Computed values

trigonal InAl2F9 (space group P321, #150) by r2SCAN -> highest principal lattice thermal conductivity (LTC) at room temperature from an r2SCAN phonon BTE calculation 5.18 W m-1 K-1
trigonal NbGaF6 (space group P312, #149), +0.8% isotropic strain within the (0001) plane by PBEsol (remark: doubtful) -> V/N 18.8 Å3/atom
MgCo2Ga (space group P4/mmm) by r2SCAN -> colour parameter L* 77, a* value -1, yellowness (b*) 0.00, C* 1
AlH2P3O10·2H2O (space group P2/c) by r2SCAN+rVV10 -> V/N 9.9 Å3/atom [measured: volume = 10.31 Å³/atom (296 K, diffraction)]
orthorhombic PrNiGa (space group Pnma, #62) by r2SCAN -> K0 82 GPa
Sn2PtS6, point defect Sn_S^{×} (next to 3 Sn) in a sheet, 27-atom host supercell, chemical potentials taken from the elemental phases by PET-OMat-S (machine-learned potential) -> energy of formation 2.47 eV
hexagonal WMo3Te4S4 (space group P-6m2, #187) by r2SCAN+rVV10 -> K0 50 GPa
Rb3ReBr2F6 (space group C2/m) by HSE06 -> computed band-gap energy 1.49 eV
monoclinic GdBiI6 (space group C2, #5) by r2SCAN+rVV10 shifted to the HSE06 gap -> refractive index n for 589 nm light polarised normal to (001) 2.33, n (E ∥ a, λ = 589 nm) 2.38, refractive index nb at 589 nm 2.38
Fr4H2S (space group I-42d) by r2SCAN+rVV10 -> V/N 37.1 Å3/atom
Y4RuAg3 (space group P4/mmm) by r2SCAN -> average Bader volume per Y atom 16.4 Å3, average Bader volume per Ru atom 28.2 Å3, average Bader volume per Ag atom 29.2 Å3
wurtzite-derived Mg2PN3(100) with a zinc-blende AlSb(110) overlayer by r2SCAN+rVV10 -> work of separation 0.681 J/m^2, shortest interatomic distance across the interface 1.93 Å, interface dipole potential step ΔV 2.44 eV
hexagonal CsZnAs (space group P-6m2, #187) by r2SCANh -> V/N 30.6 Å3/atom
orthorhombic HfMn2SiC (space group Cmcm, #63) by r2SCAN -> magnitude of e²qQ/h at the Mn site 23.4 MHz, highest nuclear quadrupole resonance frequency of manganese 6.36 MHz, electric field gradient Vzz at Si 3.24 ×10²¹ V/m², η of the EFG at Si 0.77, electric field gradient Vzz at C -2.57 ×10²¹ V/m², η of the EFG at C 0.37
famatinite Cu3SbS4 (space group I-42m), (111) surface by r2SCAN -> surface energy per unit area 0.34 J/m^2
rhombohedral NaInSn2I6 (space group R3, #146) by r2SCAN+rVV10 -> number of electrons in occupied 5s states per In atom 2.0, centre of gravity of the occupied In 5s states with respect to the top of the valence band -3.10 eV, number of electrons in occupied 5p states per In atom 1.0, number of electrons in occupied 5s states per Sn atom 1.9, centre of gravity of the occupied Sn 5s states with respect to the top of the valence band -6.09 eV, number of electrons in occupied 5p states per Sn atom 1.7